Computed values

PbS (P63mc), (0001) in-plane biaxial strain of +2%, no out-of-plane cell relaxation
functional: r2SCAN-L
calculated E_g: 0.6 eV
observed: unstrained PbS (phase not stated): band gap 0.41 eV (direct, bulk)

LiAg2VO4 (P-1)
functional: r2SCAN meta-GGA
ρ: 5.20 g/cm^3
decomposition energy (negative if stable): 18 meV/atom
cohesive energy per atom: 4.60 eV atom⁻¹

Sr3WO6 (P21/c), fluorine-on-oxygen substitution (F_O), crystallographic site 4e, x/a = 0.27, y/b = 0.74, z/c = 0.44
functional: r2SCAN with HSE06 band edges
remark: further charges may be stable
unpaired electron number in the q = +1 state: 0.00
unpaired electron number in the q = 0 state: 1

Rb2CeAcS4 (P2/m)
functional: r2SCAN+rVV10 shifted to the HSE06 gap
refractive index extrapolated to infinite wavelength: 1.95
optical permittivity ε_opt: 3.81
n(589 nm): 2.00
birefringence in the long-wavelength limit: 0.079
birefringence at 589 nm: 0.090
V-number: 29

delafossite ScCuO2 (R-3m)
functional: MS0
calculated E_g: 2.4 eV
observed: optical gap 3.88 eV (3-layer polytype, powder, UV-vis absorption spectra)

D8m V5Si3(110)/tetragonal NbAs(001), coincidence cell 2
functional: r2SCAN+rVV10
shortest interatomic distance across the interface: 2.39 angstrom

CaSnS2 (P4/nmm), relaxed from the Pmn2_1 phase
functional: PET-OMat-S (machine-learned potential)
E_f: -1.3 eV atom⁻¹

ZnAlSbTe (R3m)
functional: HSE06 hybrid DFT
total (electronic + ionic) dielectric constant: 11